Compound & Space group & Method & Remark & E_form [eV atom⁻¹] & experiment \\
\hline
NaLiMoO4 & Cmcm & r2SCAN & - & -2.2 & - \\
Al2Ge3As4 & P-3m1 & HSE06 & - & -0.1 & - \\
Sr2UZnO6 & Fm-3m & PBEsol & - & -2.8 & - \\
antifluorite Mg2Si & - & vdW-DF-cx & - & -0.2 & formation enthalpy = -63.59 kJ/mol (cubic) \\
IrPd3Al4 & P4/mmm & PBEsol+SOC & doubtful: it includes the strain energy of another functional's geometry & -0.9 & - \\
BN & F-43m & LDA & - & -1.6 & formation enthalpy = -266.1 kJ/mol (cubic (c-BN), 298 K) \\
Ba2C6F3 & P-3m1 & r2SCAN & - & -1.7 & - \\
Ti10Mn8FeNi & I4/mmm & PBEsol & - & -0.3 & - \\
Sc2NbB5 & Cmcm & r2SCAN & - & -0.9 & - \\
MoFe4Rh & F-43m & r2SCAN & - & 0.1 & - \\
Np2SbO2 & I4/mmm & r2SCAN+rVV10 & - & -2.6 & - \\
KAg2PO3S & Cm & r2SCAN+D3(BJ) & doubtful: it includes the strain energy of another functional's geometry & -1.4 & - \\
Sc2TaRu5Si2 & P4/mbm & r2SCAN+rVV10 & - & -0.8 & - \\
Ca3Pd5Al6 & Pmmn & r2SCAN & - & -0.8 & - \\
K2AgFeF6 & Fm-3m & r2SCAN+U & - & -2.6 & - \\
TiNiSi4 & F222 & r2SCAN & - & -0.1 & - \\
CuPI5 & P-42m & r2SCAN+rVV10 & - & 0.1 & - \\
marcasite-type RuSb2 & - & HSEsol & - & -0.5 & formation enthalpy = -50.4 kJ/mol (by direct synthesis calorimetry) \\
Ba2Pd4GeBi3 & P-4m2 & r2SCAN+rVV10 & - & -0.7 & - \\
CuInS2 & Pna21 & r2SCAN & - & -0.6 & CuInS2 (I-42d): formation enthalpy = -222 kJ/mol (from 902 to 1,110 K, by Knudsen-cell mass spectrometry) \\
Mg2Cd3ZnSe6 & C222 & r2SCAN & - & -1.0 & - \\
Fe2Co3Ni & P4mm & PBEsol & - & 0.0 & - \\
BaLuTe2 & P4/mmm & PBEsol & - & -1.2 & - \\
InGa4N2As3 & R3m & LDA & doubtful: it includes the strain energy of another functional's geometry & -0.1 & - \\
In4Se3 & Pnnm & r2SCAN+rVV10 & - & -0.6 & - \\
Ni2Sc2O5 & C2 & r2SCAN+U & - & -2.6 & - \\
Rb2K2ZnP2 & R3m & WC & doubtful: it includes the strain energy of another functional's geometry & -0.4 & - \\
Ti2Cu4Zn & Immm & r2SCAN & - & -0.1 & - \\
NiRhCu6 & P4/mmm & r2SCAN & - & 0.0 & - \\
C12H14N4O6Zn & P-1 & r2SCAN+rVV10 & - & -0.4 & - \\
V6NiPd & Pm-3 & r2SCAN & - & -0.2 & - \\
full-Heusler MnRu2Sb & - & r2SCAN & - & -0.2 & - \\